crystal  space group  functional  remark  result  experiment
MnSc₇Br₁₂  R3̄  DFT-HSE06  -  magnitude of the largest Mn magnetic moment within atomic spheres 0.91 μB; magnitude of the largest Sc magnetic moment within atomic spheres 0.21 μB  -
Bi4MnFe3O12  P1  DFT-HSE06  -  magnitude of the largest Fe magnetic moment within atomic spheres 3.94 μB; magnitude of the largest Mn magnetic moment within atomic spheres 3.26 μB; magnitude of the largest O magnetic moment within atomic spheres 0.11 μB  -
ZnCo₂F₆  P3̄1m  DFT-HSE06  -  magnitude of the largest Co magnetic moment within atomic spheres 2.66 μB  -
Mn₇O₁₂  Im3̄  DFT-HSE06  -  magnitude of the largest Mn magnetic moment within atomic spheres 3.36 μB  -
TmNi₂SbO₆  R3  DFT-HSE06  4f moments left out  magnitude of the largest Ni magnetic moment within atomic spheres 1.70 μB  -
EuMn₂O₃  P3̄m1  DFT-HSE06  -  magnitude of the largest Eu magnetic moment within atomic spheres 6.69 μB; magnitude of the largest Mn magnetic moment within atomic spheres 4.30 μB; magnitude of the largest O magnetic moment within atomic spheres 0.13 μB  -
Fr₂MnBr₆  Fm3̄m  DFT-HSE06  -  magnitude of the largest Mn magnetic moment within atomic spheres 3.58 μB  -
Tl₂Ba₄Cu₂HgO₁₀  I4/mmm  DFT-HSE06  -  magnitude of the largest Cu magnetic moment within atomic spheres 0.65 μB  -
Rb4MnF6  R-3c  DFT-HSE06  -  magnitude of the largest Mn magnetic moment within atomic spheres 4.29 μB  -
Li₆NiO₄  Pmmn  DFT-HSE06  -  magnitude of the largest Ni magnetic moment within atomic spheres 1.64 μB  -
Tl2W3MoO12  C2/m  DFT-HSE06  -  magnitude of the largest Mo magnetic moment within atomic spheres 1.03 μB  -
hexagonal thulium orthoferrite  P6₃cm  DFT-HSE06  4f moments left out  magnitude of the largest Fe magnetic moment within atomic spheres 3.91 μB; magnitude of the largest O magnetic moment within atomic spheres 0.13 μB  -
β-CsCoO₂  -  DFT-HSE06  -  magnitude of the largest Co magnetic moment within atomic spheres 2.79 μB; magnitude of the largest O magnetic moment within atomic spheres 0.37 μB  ordered moment 2.628 μB (for Co, 300 K, neutron powder diffraction)
MgMo₂O₂(PO₄)₂  P1  DFT-HSE06  -  magnitude of the largest Mo magnetic moment within atomic spheres 1.60 μB; magnitude of the largest O magnetic moment within atomic spheres 0.13 μB  -
LaCrO3  Pnma  DFT-HSE06  -  magnitude of the largest Cr magnetic moment within atomic spheres 2.41 μB  ordered moment 2.45 μB (for Cr, 4.2 K)
BaCr(PO₄)₂  P3̄  DFT-HSE06  -  magnitude of the largest Cr magnetic moment within atomic spheres 1.72 μB  -
RbAgRhF₆  P312  DFT-HSE06  -  magnitude of the largest Rh magnetic moment within atomic spheres 0.63 μB  -
SrMg₂MnH₈  P3̄m1  DFT-HSE06  -  magnitude of the largest Mn magnetic moment within atomic spheres 0.76 μB  -
CdFe2AsO4  C2/c  DFT-HSE06  -  magnitude of the largest Fe magnetic moment within atomic spheres 3.36 μB; magnitude of the largest As magnetic moment within atomic spheres 0.10 μB  -
Cu3NiCl8  C2/m  DFT-HSE06  -  magnitude of the largest Ni magnetic moment within atomic spheres 1.68 μB; magnitude of the largest Cu magnetic moment within atomic spheres 0.67 μB; magnitude of the largest Cl magnetic moment within atomic spheres 0.18 μB  -
RbNa₂GeF₈  P2/m  DFT-HSE06  -  magnitude of the largest F magnetic moment within atomic spheres 0.48 μB  -
CoBrF  C2/m  DFT-HSE06  -  magnitude of the largest Co magnetic moment within atomic spheres 2.60 μB  -
Ca₂CoNbO₆  P2₁/m  DFT-HSE06  -  magnitude of the largest Co magnetic moment within atomic spheres 3.07 μB  -
Co₆OF₁₁  Amm2  DFT-HSE06  -  magnitude of the largest Co magnetic moment within atomic spheres 2.88 μB; magnitude of the largest O magnetic moment within atomic spheres 0.34 μB  -
LiUBrF₄  C2/m  DFT-HSE06  -  magnitude of the largest U magnetic moment within atomic spheres 1.63 μB  -
Na₂Cu₂TeO₆  C2/m  DFT-HSE06  -  magnitude of the largest Cu magnetic moment within atomic spheres 0.73 μB; magnitude of the largest O magnetic moment within atomic spheres 0.10 μB  -
Fe₃CrSb₂(PO₄)₆  R3  DFT-HSE06  -  magnitude of the largest Fe magnetic moment within atomic spheres 4.14 μB; magnitude of the largest Cr magnetic moment within atomic spheres 2.46 μB; magnitude of the largest O magnetic moment within atomic spheres 0.10 μB  -
RbInVCl₆  P3̄1c  DFT-HSE06  -  magnitude of the largest V magnetic moment within atomic spheres 2.49 μB  -
MnBPO4(OH)2  P3221  DFT-HSE06  -  magnitude of the largest Mn magnetic moment within atomic spheres 4.33 μB  -
Tl₃Ni₂F₇  Cmmm  DFT-HSE06  -  magnitude of the largest Ni magnetic moment within atomic spheres 1.74 μB  -
Fe₇Ti₅O₁₈  P1  DFT-HSE06  -  magnitude of the largest Fe magnetic moment within atomic spheres 3.98 μB; magnitude of the largest O magnetic moment within atomic spheres 0.12 μB  -
C6H14CuN4O12  P-1  DFT-HSE06  -  magnitude of the largest Cu magnetic moment within atomic spheres 0.79 μB  -